First-principles data

Cr2V4O13 (P21/c); DFT-HSE06; maximum absolute site-projected moment within Cr spheres 2.39 μB
monoclinic PuB2O6 (C2, no. 5); r2SCAN+rVV10; b-axis hole effective mass 1.8 m_0; hole effective mass mh* at 25° to the [101] axis 21 m_0
orthorhombic AuSrBaN (Cmcm, no. 63); r2SCAN+rVV10 (remark: may be too low, without LO-TO splitting); phonon cutoff frequency 410 cm-1
rhombohedral ZnPt3Ca2 (R-3m, no. 166); DFT-HSE06; computed bandgap 0.00 eV
tetragonal ZnPdZr2 (P4/mmm, no. 123); DFT-r2SCAN; 4d-projected local density of states at the Fermi level per eV per zirconium atom 1.16; 4d-projected local density of states at the Fermi level per eV per palladium atom 0.37; 3d-projected local density of states at the Fermi level per eV per zinc atom 0.012
rhombohedral CoY7I12 (R-3, no. 148); DFT-HSE06; computed minimum direct band gap 0.69 eV; computed energy gap including spin-orbit interaction 0.66 eV; computed minimum direct band gap with spin-orbit coupling 0.68 eV
cubic LaKFr2F6 (Fm-3m, no. 225); DFT-r2SCAN; volume 23.2 Å³/atom
monoclinic SnTe2S6 (C2/m, no. 12); r2SCAN with spin–orbit coupling (remark: The undoped crystal's own electrons and holes change the coefficient by 10 μV/K or more up to 10¹⁸ per cm³ at 600 K and up to 10¹⁹ at 900 K, and the second set's often at heavier doping and lower temperature too. Those values hang on the gap, and on giving electrons and holes the same relaxation time. r2SCAN usually makes a gap too narrow. HSE06 gives these bands a gap of 1.13 eV); relaxation-time-normalized electrical conductivity of the undoped crystal along its most conductive axis at 600 K 0.0068 ×10¹⁸ per Ω m s; relaxation-time-normalized electrical conductivity of the undoped crystal along its most conductive axis at 900 K 0.17 ×10¹⁸ per Ω m s; undoped electrical conductivity over relaxation time along the second principal axis at 600 K 0.0050 ×10¹⁸ per Ω m s; undoped electrical conductivity over relaxation time along the second principal axis at 900 K 0.11 ×10¹⁸ per Ω m s; electrical conductivity divided by relaxation time (undoped, third-best conducting axis, 600 K) 0.00090 ×10¹⁸ per Ω m s; electrical conductivity divided by relaxation time (undoped, third-best conducting axis, 900 K) 0.023 ×10¹⁸ per Ω m s
orthorhombic Y3SrSe4 (Cmmm, no. 65); r2SCAN+rVV10; Bader partial charge averaged over Sr sites 1.38 e; Bader partial charge averaged over Y sites 1.71 e; Bader partial charge averaged over Se sites -1.63 e
α-SnO (P4/nmm); HSE06+D3(BJ); electronic DOS in a window of about ±0.2 eV centered on the Fermi energy 0.034 states/eV per atom
CdSn8 (I4/mmm); DFT-r2SCAN; electronic DOS in a window of about ±0.4 eV centered on the Fermi energy 0.500 states/eV per atom
hcp Er; DFT-r2SCAN; ωp 3.44 eV; root-mean-square Fermi velocity 4.11 ×10⁵ m/s; ρ0 × λ 17.4 ×10⁻¹⁶ Ω m²; min. plasma freq. 3.21 eV; max. plasma freq. 3.87 eV; ρλ product along the best axis 14.6 ×10⁻¹⁶ Ω m²
ScWN3 (P21/m), at 600 K; DFT-r2SCAN; frequency below which phonons contribute 50% of κL 64 cm-1; frequency below which phonons contribute 90% of κL 193 cm-1
hexagonal PtNbGe (P6_3mc, no. 186), keeping the ZrPtGe lattice; DFT-HSE06; electronic DOS in a window of about ±0.2 eV centered on the Fermi energy 0.943 states/eV per atom
tetragonal MnMg30BaO32 (P4/mmm, no. 123); r2SCAN+U; Ba 5p electron count per atom (filled states) 5.6; normalized first moment of the occupied Ba 5p projected density of states about the VBM -10.69 eV; Mn 3d electron count per atom (filled states) 5.2; normalized first moment of the occupied Mn 3d projected density of states about the VBM -2.61 eV; O 2p electron count per atom (filled states) 5.5; normalized first moment of the occupied O 2p projected density of states about the VBM -3.75 eV
monoclinic Cr2CoSe3S (Cm, no. 8), T/K = 600; DFT-r2SCAN; cutoff frequency for 50% of the phonon heat transport in 100 nm grains 65 cm-1; cutoff frequency for 90% of the phonon heat transport in 100 nm grains 138 cm-1
rhombohedral ZnGaInO4 (R3m, no. 160), (0001) biaxial strain, ε∥ = +2%, ε⊥ = 0; DFT-HSE06; computed minimum direct energy gap 2.804 eV; vs experiment: unstrained ZnGaInO4 (R-3m): band gap 3.27 eV (powder, optical gap)
cubic Ta3ScC4 (Pm-3m, no. 221); DFT-r2SCAN; width of the photon-energy range with indefinite permittivity 0.00 eV; chroma in the L*a*b* color space 3; L* value 63; a* value 1; b* -3; smallest eigenvalue of the plasma frequency tensor 6.53 eV
triclinic C6H6N4O2 (P-1, no. 2); r2SCAN+D3(BJ) (remark: doubtful); electron effective mass m* 2.66 m_0
tetragonal ordered Pt3In0.5Ga0.5 (P4/mmm, no. 123); DFT-r2SCAN; optical absorption per unit volume of a small spherical particle in water between 400 and 700 nm 10 μm²/μm³; optical absorption per unit volume of a small spherical particle in water between 700 and 1350 nm 3.6 μm²/μm³
VNiGe (P63mc); DFT-r2SCAN; electronic DOS in a window of about ±0.4 eV centered on the Fermi energy 0.867 states/eV per atom; spin polarisation in the vicinity of the Fermi level 24.75 %; largest atomic spin magnetic moment 0.420 μB
β-KBH4; DFT-r2SCAN; elastic tensor component C11 31.2 GPa; elastic tensor component C12 13.2 GPa; elastic tensor component C13 4.7 GPa; elastic tensor component C33 41.3 GPa; elastic tensor component C44 6.2 GPa; elastic tensor component C66 16.0 GPa
tetragonal Rh5CrMg2B2 (P4/mbm, no. 127), neutral Rh vacancy, Wyckoff 8j, x = 0.07, y = 0.22, z = 0.5, rhodium-rich growth; DFT-r2SCAN; formation energy before geometry optimization 2.69 eV; change in total magnetic moment 0.0 μB
orthorhombic Pt3CoFe2 (Cmmm, no. 65); r2SCAN with spin–orbit coupling; orbital moment μL of Co for spins parallel to the c axis 0.085 μB